First-principles data

Calculations on xenotime-type lutetium(III) phosphate with HSE06 hybrid DFT yield a calculated least direct gap of 8.03 eV and a calculated band gap with spin-orbit coupling of 8.03 eV. In the lab, it shows an optical gap of 8.6 eV (host exciton creation energy) and a band gap of 8.27 eV (approximate). With r2SCAN meta-GGA, we obtain for Ba4MgO12Sb3 in Im-3m, No. 229 a calculated band gap with spin-orbit coupling of 0.00 eV. With r2SCAN+U shifted to the HSE06 gap, we obtain for CoO6SbZr in P42nm, No. 102 a refractive index at long wavelengths of 2.16, an electronic permittivity of 4.67, a refractive index at 589 nm of 2.27, a birefringence at long wavelengths of 0.041, a birefringence at 589 nm of 0.028 and a Abbe number of 12. Calculations on Fr2NaTiF6 in C2/m with r2SCAN+U yield a magnetic moment of 0.10 μB per atom. With r2SCAN+rVV10, we obtain for amorphous indium tin oxide (In0.72Sn0.28O1.64) (remark: a learned potential made the glass) a density of 6.83 g/cm³. Calculations on Se3Ta2 in P21/m, No. 11 with r2SCAN meta-GGA yield a mean Bader charge (Ta) of 1.39 e and a mean Bader charge (Se) of -0.92 e. With r2SCAN meta-GGA, we obtain for Ag6Mg6Sr in Immm, No. 71 an interband ε2 (0.5 eV) of 140, an interband ε2 (0.75 eV) of 69, an interband ε2 (1 eV) of 35, an interband ε2 (1.25 eV) of 18, an interband ε2 (1.5 eV) of 10 and an interband ε2 (2 eV) of 5.3. With HSE06 hybrid DFT, we obtain for a La-for-Ti substitution in delta′-dititanium nitride (1 in 20) a substitution energy of 3.74 eV. Calculations on C12H5Cl2N5O7 in P-1 with HSE06 hybrid DFT yield a calculated band gap of 3.05 eV. With r2SCAN meta-GGA, we obtain for ZnTiO3 in R3c (on the lattice of ZnSnO3) a mean distance to the nearest neighbour of 1.914 Å and a mean distance from the Ti site to its 6 nearest neighbours of 2.055 Å. Calculations on Co5Pd3 in R3m, No. 160 (at 10 GPa) with r2SCAN meta-GGA yield a density of states within about 0.2 eV of the Fermi level of 0.801 states/eV per atom, a spin polarisation near the Fermi level of -64.17 % and a largest spin moment on one atom of 2.120 μB. Calculations on AuNSr2 in Cmcm, No. 63 with r2SCAN meta-GGA yield an interband ε2 (0.5 eV) of 7.2, an interband ε2 (0.75 eV) of 3.8, an interband ε2 (1 eV) of 3.9, an interband ε2 (1.25 eV) of 7.3, an interband ε2 (1.5 eV) of 13 and an interband ε2 (2 eV) of 15. With r2SCAN+rVV10, we obtain for Rb4YAc3S8 in R-3m a formation energy of -2.17 eV per atom. With r2SCAN meta-GGA, we obtain for AlKO8Si3 in P-1, No. 2 a static dielectric constant of 5.2. When it is measured, the static permittivity is 5.6 (microcline, at 50 Hz). Calculations on AuTi3 in I4/mmm, No. 139 with OFR2 yield a formation energy of -0.24 eV per atom. Calculations on NNbZr3 in Pm-3m, No. 221 with r2SCAN meta-GGA yield an absorption of a small sphere in water (400 to 700 nm) of 14 μm²/μm³ and an absorption of a small sphere in water (700 to 1350 nm) of 4.3 μm²/μm³. With r2SCAN+U+rVV10, we obtain for Br6MoRb2 in Fm-3m, No. 225 a volume of 31.8 Å³ per atom. Calculations on FeTa8 in I4/mmm, No. 139 with r2SCAN meta-GGA yield an elastic constant (C11) of 269 GPa, an elastic constant (C12) of 144 GPa, an elastic constant (C13) of 165 GPa, an elastic constant (C33) of 253 GPa, an elastic constant (C44) of 57.0 GPa and an elastic constant (C66) of 41.4 GPa. With r2SCAN+rVV10, we obtain for BiCl6NaZn in P-31c, No. 163 an energy above hull of 18 meV/atom, a cohesive energy of 2.96 eV/atom, a density of 3.73 g/cm³ and a formation energy with spin-orbit coupling of -1.435 eV/atom. With r2SCAN meta-GGA, we obtain for Ca2N2Br in C2/c a resistivity times mean free path along worst axis of 789 ×10⁻¹⁶ Ω m². With an estimate of Ce³⁺'s light (PBEsol ΔSCF and a learned potential's force constants), we obtain for Rb2GdScO4 in P2/c an estimated Stokes shift of Ce³⁺ of 0.25 eV and an estimated width of each of Ce³⁺'s two emission bands at 300 K of 218 meV. Calculations on BiHfZn in P4/nmm, No. 129 with PET-OMat-S (machine-learned potential) yield a formation energy of -0.14 eV per atom. With DFT (PBEsol), we obtain for AgAl3P2Se2 in P-4m2, No. 115 an elastic constant C33 of 103.4 GPa, an elastic constant C44 of 30.00 GPa, a Poisson's ratio (Hill average) of 0.333, a longitudinal speed of sound in a polycrystal of 5.356 km/s, a transverse speed of sound in a polycrystal of 2.678 km/s and an elastic Debye temperature of 318.1 K. With HSE06 hybrid DFT, we obtain for Al3Co2Cu in P4/mmm, No. 123 (+1.5% biaxial strain in the (100) plane, other dimensions held) a density of states within about 0.2 eV of the Fermi level of 0.261 states/eV per atom, an energy relative to the unstrained cell of 5.769 meV/atom and a mean in-plane stress, positive in tension of 5.213 GPa.